Simulation summary

Zr3Ni3Sb4 [I-43d]; r²SCAN; vibrational frequency with the highest IR intensity: 161 cm-1; integrated molar absorption coefficient of the strongest IR band: 1969 km/mol; ΣI_IR: 4673 km/mol; highest polar longitudinal optical phonon frequency: 271 cm-1
C5H4MnN2O5 [P2_1]; r2SCAN+rVV10 shifted to the HSE06 gap; RI at 589 nm (along b): 1.59; n (λ = 589 nm, E at 46° to a): 1.80; n at 589 nm along the indicatrix axis 19° from the crystallographic c axis: 1.90
scheelite-type NaBiW2O8 [I-4]; HSE; theoretical bandgap: 4.31 eV [measured: NaBiW2O8 (alloy, I41/a): band gap = 3.47 eV (optical absorption)]
quartz-type GaPO4, chlorine replacing oxygen (ClO), Wyckoff position 6c at (0.13, 0.73, 0.8), growth conditions giving the defect its lowest formation energy; r2SCAN with HSE06 band edges; formation energy (charge +1, Fermi level at VBM): -2.36 eV; formation energy (charge 0, Fermi level at VBM): 2.84 eV; formation energy (charge -1, Fermi level at VBM): 7.31 eV
ordered Sn0.9Si0.1 [R3m]; DFT-LDA; Debye temperature derived from elastic moduli: 235.5 K
MoSeS [P-6m2], p-type carriers; HSE06 with spin–orbit coupling; Seebeck coefficient at 300 K and a carrier concentration of 1e+18 cm⁻³: 540 uV/K; Seebeck coefficient at 300 K and a carrier concentration of 1e+19 cm⁻³: 343 uV/K; Seebeck coefficient at 300 K and a carrier concentration of 1e+20 cm⁻³: 153 uV/K; Seebeck coefficient at 300 K and a carrier concentration of 1e+21 cm⁻³: 37 uV/K
La2PdPt3Ge4 [P-4m2]; r²SCAN; electric field gradient V_zz at La: 2.86 ×10²¹ V/m²; (V_xx − V_yy)/V_zz at the La site: 0.54; La quadrupolar coupling constant C_Q (absolute value): 14.2 MHz; position of the highest-frequency peak in the lanthanum NQR spectrum: 2.96 MHz; electric field gradient V_zz at Pd: 3.67 ×10²¹ V/m²; (V_xx − V_yy)/V_zz at the Pd site: 0.00
La8P3Se4S [R-3m]; r2SCAN+rVV10; modulus of elasticity in shear: 43.1 GPa; elastic modulus: 109 GPa; ν: 0.27; crystallographic density D_x: 5.84 g/cm3; inverse volume compressibility: 77.3 GPa; universal anisotropy index A^U: 1.6
Aea2 Si2CN4(100) on Pnma Ca2SiO4(100); r2SCAN+rVV10; work of separation per unit area: 1.42 J/m2; shortest interatomic distance across the interface: 1.63 Å; interfacial dipole: 2.28 eV
Eu2MgReO6 [P2_1/c]; r²SCAN; number of electrons in occupied 2p states per O atom: 5.0; occupied O 2p band center relative to the Fermi level: -4.72 eV
CrFe2Co4Pt9 [P4/mmm]; r²SCAN; volume: 13.9 Å^3/atom
In9Ga2Bi [P4/mmm]; r²SCAN; R(450 nm): 87 %; R(550 nm): 87 %; R(633 nm): 86 %; R(650 nm): 86 %
V3ZnN2 [P63/mmc]; PET-MAD-S 1.6 (machine-learned potential); E_f: -0.89 eV per atom
non-crystalline S82In11Sn7; r2SCAN+rVV10 (remark: a learned potential made the glass; its conductivities tend to be high); κ_min (Cahill-Pohl, 300 K): 0.38 W/m-K; Cahill-Pohl minimum thermal conductivity at high temperature: 0.39 W/m-K; compressional wave velocity: 2.93 km s⁻¹; shear wave speed: 1.59 km s⁻¹
1L-MgBr2/1L-Bi2Te2S; r2SCAN+rVV10; E_bind: 10.4 meV/Å²; d_int: 3.72 Å; interfacial dipole: -0.0845 eV
Li2In2SiS6 [Cc], (110) slab; r2SCAN+rVV10; surface energy γ: 0.49 J/m2